Simulation summary

According to HSE06 hybrid DFT, Pu1 Sn3 (Pm-3m) (remark: not the ground state) has a DOS within ~0.2 eV of E_F of 0.753 states/eV per atom, a spin polarisation near the Fermi level of 41.32 %, a Hill shear modulus of 31.28 GPa, a Young's modulus (Voigt–Reuss–Hill average) of 80.86 GPa, a stiffness matrix element C11 of 90.66 GPa and a stiffness matrix element C12 of 51.99 GPa.
According to optB88-vdW, Sb1 Y1 Zn5 (P4/mmm) has a DOS within ~0.2 eV of E_F of 0.471 states/eV per atom.
At the r2SCAN+SOC level, C1 Ga1 Hf1 Ta1 (P-3m1) shows a DOS within ~0.2 eV of E_F of 0.287 states/eV per atom.
According to DFT (PBEsol), In5 Sr1 (F-43m) (remark: doubtful) has a DOS within ~0.2 eV of E_F of 0.503 states/eV per atom.
According to HSE06 hybrid DFT, Cr1 Zr7 (Cmmm) (keeping the Ta7Cr lattice) has a DOS within ~0.2 eV of E_F of 0.861 states/eV per atom.
According to DFT (PBEsol), Ga5 Pt1 U1 (P4/mmm) (remark: not the ground state) has a DOS within ~0.2 eV of E_F of 0.909 states/eV per atom and a spin polarisation near the Fermi level of 57.56 %.
According to r2SCAN meta-GGA, Ag1 Ru3 Y2 (R-3m) has a DOS within ~0.2 eV of E_F of 1.045 states/eV per atom.
At the r2SCAN meta-GGA level, Ti1 Zn3 Zr2(101) surface (P4/mmm) (d_slab = 12.2 Å) shows a DOS within ~0.2 eV of E_F of 0.870 states/eV per atom.
At the DFT (PBEsol) level, Au2 Lu1 (P6/mmm) (+2.4% uniaxial deformation along [0001]) shows a DOS within ~0.2 eV of E_F of 0.603 states/eV per atom, a mean carrier speed at the Fermi energy of 5.945 10⁵ m/s and a longitudinal stress in uniaxial tension (+) or compression (−) of 2.661 GPa.
At the HSE06 hybrid DFT level, fluorite PaO2(110) surface (d_slab = 7.6 Å) shows a DOS within ~0.2 eV of E_F of 0.445 states/eV per atom.
According to SOGGA, Fe3Sn (P63/mmc) (spins 120° order) has a DOS within ~0.2 eV of E_F of 1.603 states/eV per atom, a max. atomic spin moment m_s of 1.834 μB and an energy relative to the FM-initialized state of 245.2 meV per Fe atom. Experiment gives Fe3Sn (P63/mmc) an ordered moment of 2.2 μB (for Fe, saturation magnetisation).
According to DFT-LDA, Ir1 Pt1 V1 W1 (Pmmm) has a DOS within ~0.2 eV of E_F of 0.530 states/eV per atom and a mean carrier speed at the Fermi energy of 5.787 10⁵ m/s.